First-principles data

1. monoclinic C₁₃H₁₂N₄O₂ in P2₁/m: DFT-HSE06 calculated smallest direct gap 2.41 eV, calculated band gap with SOC 2.41 eV
2. monoclinic CoMn₂O₆ in C2/m: DFT-HSE06 calculated smallest direct gap 2.92 eV
3. monoclinic ordered SiSe₁.₅S₀.₅ in Cm: r²SCAN+rVV10 calculated smallest direct gap 2.49 eV
4. tetragonal Ba₄Ga₄Se₁₂Sn in P-42₁c, using the r2SCAN-rVV10 relaxed structure: r²SCANh calculated smallest direct gap 2.50 eV; vs experimental value: band gap = 2.16 eV (tetragonal)
5. Fe2Mo3O8 in P63mc: HSEsol calculated smallest direct gap 1.88 eV; vs experimental value: band gap = 1.08 eV (300 K, ellipsometry)
6. monoclinic Ag₂CdGeS₂Te₂ in C2: DFT-HSE06 calculated smallest direct gap 1.09 eV
7. monoclinic SrNi(CN)₄·5H₂O in C2/m: DFT-HSE06 calculated smallest direct gap 3.77 eV, calculated band gap with SOC 3.76 eV
8. orthorhombic N₂SeZr₂ in Immm: DFT-HSE06 calculated smallest direct gap 2.49 eV, calculated band gap with SOC 2.47 eV
9. monoclinic ordered BeBr₀.₅Cl₁.₅ in Cm: DFT-HSE06 calculated smallest direct gap 7.46 eV, calculated band gap with SOC 7.32 eV
10. trigonal BaCaCl₆Mg in P-31c: DFT-HSE06 calculated smallest direct gap 6.99 eV, calculated band gap with SOC 6.94 eV
11. rhombohedral Li₃S₈TiY₃ in R-3m: DFT-HSE06 calculated smallest direct gap 2.14 eV, calculated band gap with SOC 2.11 eV
12. CsBrCl2 in P63/mmc: HSE06+D3 calculated smallest direct gap 3.82 eV, calculated band gap with SOC 3.52 eV, density ρ 3.71 g/cm3, energy relative to competing phases 95 meV per atom
13. trigonal MgO₆OsSr in P312: DFT-HSE06 calculated smallest direct gap 2.54 eV, calculated band gap with SOC 2.30 eV, calculated smallest same-k valence-to-conduction gap with SOC 2.47 eV
14. monoclinic F₄MnRb in P2₁/c: DFT-HSE06 calculated smallest direct gap 3.78 eV
15. monoclinic AgCl₆CrCs in C2: DFT-HSE06 calculated smallest direct gap 1.61 eV
16. cubic ordered Mg₀.₂₅Zn₀.₇₅Te in P-43m: DFT-HSE06 calculated smallest direct gap 2.37 eV; vs experimental value: Mg0.25Zn0.75Te (alloy, F-43m): band gap = 2.4 eV (UV-vis-NIR transmittance)
17. MnFeS3 in P21/m: DFT-HSE06 calculated smallest direct gap 0.35 eV
18. rhombohedral Ba₂Be₂HfO₆ in R-3m: DFT-HSE06 calculated smallest direct gap 6.31 eV
19. Ba4SiN4 in P-43n: DFT-HSE06 calculated smallest direct gap 2.23 eV, calculated band gap with SOC 2.22 eV
20. rhombohedral Cs₆I₈Ra in R-3: r²SCAN+rVV10 calculated smallest direct gap 4.23 eV, calculated band gap with SOC 3.92 eV
21. monoclinic C₁₀H₁₄Cl₄ in P2₁: DFT-HSE06 calculated smallest direct gap 6.00 eV, calculated band gap with SOC 6.00 eV
22. CuCdAlTe3 in Cm: DFT-HSE06 calculated smallest direct gap 1.46 eV
23. monoclinic O₉Se₃Tl₂ in P2₁/c: DFT-HSE06 calculated smallest direct gap 3.75 eV, calculated band gap with SOC 3.72 eV, calculated smallest same-k valence-to-conduction gap with SOC 3.75 eV
24. monoclinic F₁₂Ge₅ in P2₁/c: DFT-HSE06 calculated smallest direct gap 5.89 eV, calculated band gap with SOC 5.83 eV